DFT results

| compound | symmetry | case | method | remark | result | experiment |
|---|---|---|---|---|---|---|
| ferroelectric LiTaO₃ | - | - | PET-OMAD-S (machine-learned potential) | - | atomic volume 10.5 Å3/atom | volume 10.56 Å³/atom (diffraction) |
| Mg2AgAu | Fm-3m | - | DFT (r2SCAN) | - | hyperbolic window width ΔE 0.00 eV; chroma in the L*a*b* color space 5; color coordinate L* 92; a* (CIE 1976 L*a*b*) -4; b* color value (+ yellow, − blue) -3; lowest principal plasma energy 8.35 eV | - |
| ScMnSi | Pnma | - | DFT (r2SCAN) | - | E_form -0.68 eV per atom | - |
| tetragonal BaHfV₂O₈ | I-4, #82 | - | DFT (r2SCAN) | - | atomic volume 12.5 Å3/atom | - |
| monoclinic Y₅RuGa | C2, #5 | - | DFT (r2SCAN) | - | maximum magnetic moment on an individual atom 0.06 μB; magnetisation μ0M 0.02 T; magnitude of the spin polarization at the Fermi level 3 %; energy advantage of parallel spin alignment over the best alternative arrangement 5 meV per magnetic atom | - |
| hexagonal close-packed Mg | - | under biaxial strain of -3% in the (0001) plane | DFT (r2SCAN) | doubtful | total energy per atom referenced to zero strain 10.06 meV/atom | - |
| tetragonal PbTiO₃ | P4mm, #99 | - | r²SCAN+rVV10 | - | calculated min. direct gap 2.599 eV | - |
| triclinic UNbVO₈ | P-1, #2 | - | derived from perturbation theory for the dielectric response (r²SCAN) | - | largest principal refractive index 2.58; largest principal Born effective charge of V 7.23 e | - |
| Mg8Si3Ge | Pm-3m | - | DFT (r2SCAN) | - | electron effective mass m* 0.23 m0 | - |
| tetragonal Rb₂ZnSnS₄ | I-4, #82 | - | DFT (r2SCAN) | - | atomic volume 28.5 Å3/atom | - |
| tetragonal Li₂CaSnS₄ | I-42m, #121 | - | TASK | - | calculated direct–fundamental bandgap difference (TASK) 0.00 eV | - |
| rock-salt NaF | - | at 1.5 gigapascals | B3LYP | - | calculated E_gap 8.86 eV | NaF (Fm-3m) at ambient pressure: band gap 11.5 eV |
| tetragonal SrZn₂Al₂ | I4/mmm, #139 | - | DFT (r2SCAN) | - | ω_log (r2SCAN) 18.0 meV; r2SCAN product λ⟨ω²⟩ of EPC constant and mean square phonon frequency 158 meV² | - |
| ThRu2Sn | Fm-3m | - | DFT (r2SCAN) | - | net spin moment 0.00 μ_B/atom | - |
| orthorhombic BaTiO₃ | Amm2, #38 | at 2.5 gigapascals | hybrid DFT (HSE06) | - | calculated min. direct gap 3.634 eV | BaTiO3 (tetragonal, P4mm) at ambient pressure: smallest direct gap 3.05 eV (single crystal, 298 K, from k^2 extrapolation, optical absorption edge) |
| tetragonal TaMo₅Pt₂ | P-4m2, #115 | - | DFT (r2SCAN) | - | E_form -0.18 eV per atom | - |